Ac2 Cr1 O6 Sc1 in P21/c
functional: r²SCAN+U
volume: 13.1 Å³/atom

Ca1 Ga12 Ir6 in R-3m
functional: DFT (r2SCAN)
volume: 16.9 Å³/atom

As3 In4 N1 in Amm2
functional: HSEsol
volume: 24.0 Å³/atom

Ag2Rh3O8 in C2/m
functional: DFT (r2SCAN)
volume: 12.4 Å³/atom

Br4 Ge1 Hg1 in C2/m
functional: r²SCAN+rVV10
volume: 29.3 Å³/atom

Au2 Hf1 Ti1 in P4mm
functional: PET-MAD-S 1.6 (machine-learned potential)
volume: 18.1 Å³/atom

O1 V1 Zr3 in Pm-3m
functional: DFT (r2SCAN)
volume: 17.6 Å³/atom

As1 In3 S4 Zn1 in P1
functional: PET-OMAD-S (machine-learned potential)
volume: 25.0 Å³/atom

Ir4GaGe3 in R3
functional: r²SCAN+rVV10
volume: 14.5 Å³/atom

C2 O1 Sc6 in C2/m
functional: DFT (r2SCAN)
volume: 16.8 Å³/atom

rocksalt ZrS, no spin
functional: DFT (r2SCAN)
volume: 17.8 Å³/atom
experimental value: ZrS (P4/nmm): volume = 19.88 Å³/atom (diffraction)

V4Rh2Pt3 in C2/m
functional: DFT (r2SCAN)
volume: 14.2 Å³/atom

Ce2 F4 Se1 in R-3m
functional: r²SCAN+U
volume: 16.4 Å³/atom

Ba1 Cu2 F6 in C2/m
functional: r²SCAN+U
volume: 15.6 Å³/atom

In3GaTeS3 in Pm, -1% biaxial strain in the (001) plane
functional: DFT (PBEsol)
volume: 24.0 Å³/atom

Mg4 Se5 Zn1 in R3m
functional: r²SCAN+rVV10
volume: 25.3 Å³/atom

Cd3 Se5 Sn3 Te1 in P3m1
functional: DFT (r2SCAN)
volume: 33.8 Å³/atom

Mo1 Nb1 W2 in Fm-3m
functional: rSCAN
volume: 16.2 Å³/atom

LiTbS2 in R-3m
functional: DFT (r2SCAN)
volume: 20.6 Å³/atom

Mn1 Na1 O4 V1 in Pnma
functional: r²SCAN+U
volume: 12.4 Å³/atom
experimental value: volume = 12.49 Å³/atom (293 K, diffraction)

Ta2 Ti1 W3 in P2/m
functional: AM05
volume: 16.2 Å³/atom

Fe3Br8 in C2/m
functional: r²SCAN+U+rVV10
volume: 29.7 Å³/atom

O6 Rb1 Sc1 Ti2 in C2/c
functional: DFT (r2SCAN)
volume: 16.6 Å³/atom

Li3Ce2ScSe6 in C2/m
functional: DFT (r2SCAN)
volume: 24.0 Å³/atom